First-principles data

Q: What does optB88-vdW give for rhombohedral InAlN$_2$ (R3m, #160) (-1% biaxial strain in the (0001) plane)?
A: The calculated smallest direct gap is 0.895 eV.
Experiment gives Al0.5In0.5N (alloy, wurtzite, P63mc) an optical gap of 2.56 eV (film, sputtered on sapphire, degenerate n-type 10^20-10^21 cm-3, Burstein-Moss shifted).

Q: What does HSE06@PBE give for trigonal AlBP$_2$ (P3m1, #156) (+0.5% biaxial strain in the (11-20) plane)?
A: The calculated smallest direct gap is 2.063 eV.

Task: estimate the PBEsol result for tetragonal lead titanium oxide (PbTiO$_3$) (P4mm, #99).
Answer: calculated smallest direct gap 2.216 eV

Q: What does r²SCAN give for wulfenite (lead(II) molybdate) (I4$_1$/a, #88)?
A: The calculated smallest direct gap is 3.000 eV.

Q: What does r²SCAN give for cubic perovskite sodium zinc fluoride?
A: The calculated smallest direct gap is 6.387 eV.

Task: estimate the SCAN result for tetragonal GaAlSb$_2$ (P-4m2, #115).
Answer: calculated smallest direct gap 0.648 eV

Task: estimate the GW (G0W0 from PBEsol) result for cubic HfNiGe (F-43m, #216) (-3.6% biaxial strain in the (001) plane).
Answer: calculated smallest direct gap 1.692 eV

Task: estimate the PBEsol+D3 result for rhombohedral zinc germanium nitride (ZnGeN$_2$) (R-3m, #166) (-1.2% biaxial strain in the (0001) plane).
Answer: calculated smallest direct gap 1.157 eV
As measured, unstrained ZnGeN2 (beta-NaFeO2-type orthorhombic, Pna21) has a band gap of 3.4 eV (powder, UV-vis diffuse reflectance).

Q: What does HSE06@PBE give for an isolated sheet of monoclinic AlB$_3$N$_2$P$_2$ (Cm, #8) (2 layers)?
A: The calculated smallest direct gap is 3.130 eV.

Q: What does LDA+U give for a (001) thin film of magnesia (MgO) (about 8 Å thick, with Zn for the outermost Mg)?
A: The calculated smallest direct gap is 2.606 eV.

Q: What does PBE give for trigonal MgZnSe$_2$ (P3m1, #156)?
A: The calculated smallest direct gap is 1.673 eV.

Task: estimate the HSE06 result for trigonal BaSr$_2$Hf$_3$O$_9$ (P-3m1, #164).
Answer: calculated smallest direct gap 5.480 eV

Task: estimate the HSE06@PBE result for the (110) facet of rutile-type silicon dioxide (8.9 Å film).
Answer: calculated smallest direct gap 5.581 eV
Experimentally, bulk SiO2 (P42/mnm) has an optical gap of 8.75 eV (single crystal, 290 K, optical absorption threshold).

Task: estimate the GLLB-SC result for Al3P2Sb (I-4m2) (+1.6% biaxial strain in the (001) plane, other dimensions held).
Answer: calculated smallest direct gap 2.175 eV

Q: What does PBEsol give for monoclinic barium titanium oxide (BaTiO$_3$) (Pm, #6) (remark: doubtful)?
A: The calculated smallest direct gap is 2.200 eV.
In experiments on BaTiO3 (tetragonal, P4mm), the smallest direct gap is 3.13 eV (single crystal, 298 K, from k^2 extrapolation, optical absorption edge).

Q: What does r2SCAN0 give for rhombohedral HgZnTe$_2$ (R3m, #160)?
A: The calculated smallest direct gap is 1.454 eV.

Q: What does HSE06 give for fluorite-type SrCl2 (Fm-3m)?
A: The calculated smallest direct gap is 6.991 eV.
As measured, SrCl2 (Fm-3m) has a band gap of 7.5 eV.

Task: estimate the PBE0@PBE result for beta-cristobalite-type GeO2 (I-42d).
Answer: calculated smallest direct gap 6.769 eV
Measurements on GeO2 (rutile, P42/mnm) find a band gap of 4.68 eV.

Task: estimate the WC result for tetragonal LiCaSb (P4/nmm, #129) (+3% biaxial strain in the (001) plane, other dimensions held).
Answer: calculated smallest direct gap 0.951 eV

Task: estimate the r²SCAN result for trigonal silver aluminum disulfide (AgAlS$_2$) (P3m1, #156) (-0.75% uniaxial strain along [0001]).
Answer: calculated smallest direct gap 2.491 eV
When unstrained AgAlS2 (I-42d) is measured, the band gap is 3.13 eV (single crystal, room-temperature gap).

Task: estimate the HSE06 result for rhombohedral InGaPAs (R3m, #160) (-1% biaxial strain in the (0001) plane).
Answer: calculated smallest direct gap 0.758 eV

Task: estimate the GW (G0W0 from PBEsol) result for zinc-blende ZnS (F-43m, #216) (-2.4% uniaxial strain along [111]).
Answer: calculated smallest direct gap 3.298 eV
As measured, unstrained ZnS (β, F-43m) has a band gap of 3.54 eV (300 K).

Q: What does HSE06@PBE give for the (100) facet of monoclinic zinc metasilicate (ZnSiO$_3$) (C2/m, #12) (5.9 Å film)?
A: The calculated smallest direct gap is 4.575 eV.

Q: What does r²SCAN give for rock-salt CsCl (Fm-3m)?
A: The calculated smallest direct gap is 5.529 eV.
Experimentally, CsCl (Pm-3m) has a band gap of 8.3 eV.